The element tin has a first electron affinity of 1.11 eV.

The first electron affinity of antimony is 1.05 eV.

Tellurium has a first electron affinity of 1.97 eV.

The measured first electron affinity of iodine is 3.06 eV.

What is the first electron affinity of xenon? It is zero or negative, since the atom doesn't bind an extra electron.

The first electron affinity of the cesium atom is 0.47 eV.